With vdW-DF2, we obtain for V2CuAu3 in Pm, No. 6 (remark: doubtful: it includes the strain energy of another functional's geometry) a ΔH_mix relative to VAu2 (Cmcm) and VCu2 (Cmcm) of 23.88 meV per atom.
Calculations on ordered Mg0.4Cd0.6Se0.2Te0.8 in I4mm, No. 107 with DFT-PBEsol yield a volume of 25.7 Å3/atom.
With r2SCAN+rVV10, we obtain for Ag2PbCuBr6 in P1, No. 1 a heat of formation of -0.56 eV/atom.
With DFT-PBEsol, we obtain for Mg6ZnAl in Amm2, No. 38 a N(E) within ~0.2 eV of EF of 0.371 states/eV per atom.
With DFT-PBEsol, we obtain for HgSe in P42/mnm (remark: without LO-TO splitting) a highest phonon wavenumber at q = 0 (without LO–TO splitting) of 181 cm⁻¹. In experiments on HgSe (F-43m), the highest zone-centre phonon is 133 cm⁻¹ (90 K, Raman scattering).
With DFT-r2SCAN, we obtain for PbTiF6 in R-3m an in-plane electron effective mass m*ab of 8.6 m0 and an electron effective mass along c of 12 m0.
Calculations on Hf3ZrS5Te3 in P3m1 (+2.4% biaxial strain in the (0001) plane) with r2SCAN+D3(BJ) yield a lattice constant a of 3.833 Å, a cell parameter along the c axis of 24.70 Å, a ρ of 6.183 g/cm^3, an average distance from each atom to its closest neighbor of 2.645 Å, a shortest S–X distance (X in the first shell) of 2.545 Å and a longest S bond length in the first coordination shell of 2.584 Å.
With r2SCAN+rVV10, we obtain for Y5CuTe4 in I4/m, No. 87 a volume of 28.0 Å3/atom.
Calculations on ZrMoN2 in Pnma, No. 62 with DFT-HSE06 yield a calculated bandgap of 0.00 eV.
Calculations on substitutional Cl on the O site (ClO) in Li2(OH)I in Pnma, No. 62 with r2SCAN with HSE06 band edges yield an E(+/-) - E_VBM of 2.90 eV and an E_CBM - E(+/-) of 2.55 eV.
Calculations on K4In2Si8O21 in P2_1/c, No. 14 with DFT-r2SCAN yield a bulk modulus K of 53 GPa.
With DFT-r2SCAN, we obtain for Ba3Sr2CaO6 in C2/m, No. 12 a barium phonon band centre of 100 cm⁻¹, a strontium phonon band centre of 136 cm⁻¹, a calcium phonon band centre of 187 cm⁻¹ and an oxygen phonon band centre of 266 cm⁻¹.